First-principles data

DFT-PBEsol gives TiSi2C3 in No. 119 an elastic constant C33 of 326.9 GPa, an elastic constant C44 of 66.17 GPa, a ν (Hill average) of 0.320, a polycrystalline longitudinal sound velocity of 9.440 km/s, a polycrystalline transverse sound velocity of 4.855 km/s and a Debye temperature from elastic constants of 723.8 K.

DFT-PBEsol predicts that ferroelectric LN in No. 161 has an elastic constant C33 of 234.9 GPa, an elastic constant C44 of 59.92 GPa, a ν (Hill average) of 0.259, a polycrystalline longitudinal sound velocity of 6.590 km/s, a polycrystalline transverse sound velocity of 3.761 km/s and a Debye temperature from elastic constants of 568.1 K. Experiment gives it a C33 of 251.7 GPa (trigonal, single crystal, 293 K, ultrasonic), a C44 of 60 GPa (single crystal, constant field), a Poisson's ratio of 0.25, a longitudinal speed of sound of 7.36 km/s (thickness mode of piezoelectric plate), a transverse speed of sound of 3.57 km/s and a Debye temperature of 571 K (single crystal, from elastic constants, niobium-rich crystal, from measured elastic constants).

DFT (r2SCAN) gives ZrNbMoC2 in No. 160 an elastic constant C33 of 428.7 GPa, an elastic constant C44 of 99.75 GPa, a free-carrier plasma energy averaged over all directions of 3.940 eV, an ab-plane unscreened plasma frequency of 3.979 eV, an unscreened plasma frequency along c of 3.860 eV and a direction-averaged ρλ of 17.98 10⁻¹⁶ Ω m².

DFT-PBEsol gives Sc2Fe in I4/mcm an elastic constant C33 of 155.7 GPa, an elastic constant C44 of 8.56 GPa, a ν (Hill average) of 0.391, a polycrystalline longitudinal sound velocity of 5.207 km/s, a polycrystalline transverse sound velocity of 2.202 km/s and a Debye temperature from elastic constants of 283.9 K.

DFT-PBEsol predicts that wurtzite gallium(III) nitride has an elastic constant C33 of 383.3 GPa, an elastic constant C44 of 92.11 GPa, a ν (Hill average) of 0.259, a Vickers hardness (empirical model) of 16.34 GPa, a polycrystalline longitudinal sound velocity of 7.374 km/s and a polycrystalline transverse sound velocity of 4.205 km/s. In the lab, it shows a C33 of 398 GPa (wurtzite), a C44 of 105 GPa (wurtzite), a Poisson's ratio of 0.18 (single crystal, 298 K), a Vickers hardness of 12 GPa (295 K), a longitudinal speed of sound of 7.799 km/s (single crystal, average of measured single-crystal elastic constants) and a transverse speed of sound of 4.44 km/s (from the single-crystal elastic constants).

RPBE predicts that hexagonal lanthanum(III) chloride in No. 176 has an elastic constant C33 of 55.44 GPa, an elastic constant C44 of 18.51 GPa, a ν (Hill average) of 0.294, a polycrystalline longitudinal sound velocity of 3.642 km/s, a polycrystalline transverse sound velocity of 1.968 km/s and a Debye temperature from elastic constants of 213.4 K. Experimentally, it has a Debye temperature of 119 K (calorimetric, from data below 20 K, adiabatic calorimetry).

DFT-PBEsol gives smithsonite (zinc carbonate) an elastic constant C33 of 156.5 GPa, an elastic constant C44 of 42.65 GPa, a ν (Hill average) of 0.317, a polycrystalline longitudinal sound velocity of 6.769 km/s, a polycrystalline transverse sound velocity of 3.502 km/s and a Debye temperature from elastic constants of 554.3 K.

DFT-PBEsol gives ordered ZnSe0.5Te0.5 in No. 115 an elastic constant C33 of 78.63 GPa, an elastic constant C44 of 34.58 GPa, a ν (Hill average) of 0.304, a polycrystalline longitudinal sound velocity of 4.061 km/s, a polycrystalline transverse sound velocity of 2.154 km/s and a Debye temperature from elastic constants of 244.9 K.

DFT-PBEsol gives Nb2Si2CN in P4mm an elastic constant C33 of 339.4 GPa, an elastic constant C44 of 131.6 GPa, a free-carrier plasma energy averaged over all directions of 5.835 eV, an ab-plane unscreened plasma frequency of 6.064 eV, an unscreened plasma frequency along c of 5.348 eV and a direction-averaged ρλ of 10.11 10⁻¹⁶ Ω m².

DFT (r2SCAN) gives tetragonal zirconium dihydride an elastic constant C33 of 162.8 GPa, an elastic constant C44 of 31.24 GPa, a free-carrier plasma energy averaged over all directions of 3.728 eV, an ab-plane unscreened plasma frequency of 3.696 eV, an unscreened plasma frequency along c of 3.791 eV and a direction-averaged ρλ of 19.53 10⁻¹⁶ Ω m².

DFT (r2SCAN) gives Ta3Ru2Ga in P4/mmm an elastic constant C33 of 279.9 GPa, an elastic constant C44 of 67.64 GPa, a free-carrier plasma energy averaged over all directions of 4.168 eV, an ab-plane unscreened plasma frequency of 4.758 eV, an unscreened plasma frequency along c of 2.612 eV and a direction-averaged ρλ of 13.61 10⁻¹⁶ Ω m².

DFT-PBEsol gives wurtzite BP in P63mc (+2% uniaxial strain along [0001]) an elastic constant C33 of 419.1 GPa, an elastic constant C44 of 131.2 GPa, an elastic strain energy of 6.343 meV/atom, an applied uniaxial stress (σ > 0 for tension) of 8.703 GPa, a ν (Hill average) of 0.121 and a polycrystalline longitudinal sound velocity of 11.22 km/s. In experiments on unstrained BP (F-43m), the Poisson's ratio is 0.15 (polycrystal, derived from nanoindentation modulus and X-ray bulk modulus).

DFT-PBEsol predicts that Nb4Si2CN in P-3m1 has an elastic constant C33 of 324.6 GPa, an elastic constant C44 of 189.7 GPa, a ν (Hill average) of 0.298, a polycrystalline longitudinal sound velocity of 7.209 km/s, a polycrystalline transverse sound velocity of 3.870 km/s and a Debye temperature from elastic constants of 539.8 K.

DFT-PBEsol gives TiTaAl2 in No. 123 an elastic constant C33 of 208.6 GPa, an elastic constant C44 of 121.6 GPa, a free-carrier plasma energy averaged over all directions of 5.159 eV, an ab-plane unscreened plasma frequency of 5.078 eV, an unscreened plasma frequency along c of 5.318 eV and a direction-averaged ρλ of 9.973 10⁻¹⁶ Ω m².

DFT-PBEsol gives PdCdF6 in No. 148 an elastic constant C33 of 63.62 GPa, an elastic constant C44 of 30.84 GPa, a ν (Hill average) of 0.265, a polycrystalline longitudinal sound velocity of 3.197 km/s, a polycrystalline transverse sound velocity of 1.808 km/s and a Debye temperature from elastic constants of 251.0 K.

DFT-PBEsol gives wurtzite aluminum nitride an elastic constant C33 of 357.3 GPa, an elastic constant C44 of 110.8 GPa, a ν (Hill average) of 0.253, a Vickers hardness (empirical model) of 18.01 GPa, a polycrystalline longitudinal sound velocity of 10.54 km/s and a polycrystalline transverse sound velocity of 6.061 km/s. When it is measured, the C33 is 390 GPa, the C44 is 118 GPa, the Poisson's ratio is 0.24 (ceramic, 298 K, hot-pressed), the Vickers hardness is 1225 kgf/mm² (hexagonal), the longitudinal speed of sound is 10.92 km/s (single crystal, average of measured single-crystal elastic constants) and the transverse speed of sound is 6.396 km/s (single crystal, average of measured single-crystal elastic constants).

DFT-PBEsol gives NaAlSi in No. 129 an elastic constant C33 of 67.01 GPa, an elastic constant C44 of 23.67 GPa, a ν (Hill average) of 0.293, a polycrystalline longitudinal sound velocity of 5.767 km/s, a polycrystalline transverse sound velocity of 3.122 km/s and a Debye temperature from elastic constants of 379.2 K. In experiments on it, the Debye temperature is 385 K (tetragonal anti-PbFCl type, calorimetric, low-temperature heat capacity).

DFT (LDA) predicts that CaC2-type barium peroxide has an elastic constant C33 of 187.8 GPa, an elastic constant C44 of 31.41 GPa, a ν (Hill average) of 0.292, a polycrystalline longitudinal sound velocity of 5.008 km/s, a polycrystalline transverse sound velocity of 2.715 km/s and a Debye temperature from elastic constants of 360.2 K.

DFT-PBEsol predicts that tetragonal platinum monosulfide (under 10 GPa) has an elastic constant C33 of 409.3 GPa, an elastic constant C44 of 20.06 GPa, a ν (Hill average) of 0.436, a polycrystalline longitudinal sound velocity of 4.544 km/s, a polycrystalline transverse sound velocity of 1.528 km/s and a Debye temperature from elastic constants of 200.8 K.

DFT-PBEsol predicts that B3N2P in I-4m2 has an elastic constant C33 of 567.3 GPa, an elastic constant C44 of 294.9 GPa, a ν (Hill average) of 0.146, a Vickers hardness (empirical model) of 38.34 GPa, a polycrystalline longitudinal sound velocity of 13.57 km/s and a polycrystalline transverse sound velocity of 8.733 km/s.

DFT-PBEsol gives Hf2TaC2N in P3m1 an elastic constant C33 of 504.7 GPa, an elastic constant C44 of 216.8 GPa, a free-carrier plasma energy averaged over all directions of 5.542 eV, an ab-plane unscreened plasma frequency of 5.803 eV, an unscreened plasma frequency along c of 4.980 eV and a direction-averaged ρλ of 11.59 10⁻¹⁶ Ω m².

DFT-PBEsol gives Nb2HfCN2 in No. 139 an elastic constant C33 of 712.2 GPa, an elastic constant C44 of 112.1 GPa, a ν (Hill average) of 0.270, a polycrystalline longitudinal sound velocity of 7.225 km/s, a polycrystalline transverse sound velocity of 4.054 km/s and a Debye temperature from elastic constants of 604.1 K.

DFT-PBEsol gives AlB2-type ScB2 in P6/mmm an elastic constant C33 of 388.6 GPa, an elastic constant C44 of 194.4 GPa, a ν (Hill average) of 0.120, a polycrystalline longitudinal sound velocity of 11.24 km/s, a polycrystalline transverse sound velocity of 7.383 km/s and a Debye temperature from elastic constants of 1123 K. When it is measured, the Debye temperature is 550 K (calorimetric, low temperature, acoustic modes only convention, low-temperature heat capacity).

DFT-PBEsol predicts that Ti2HfCN2 in No. 139 has an elastic constant C33 of 641.2 GPa, an elastic constant C44 of 178.6 GPa, a free-carrier plasma energy averaged over all directions of 6.240 eV, an ab-plane unscreened plasma frequency of 6.081 eV, an unscreened plasma frequency along c of 6.545 eV and a direction-averaged ρλ of 8.383 10⁻¹⁶ Ω m².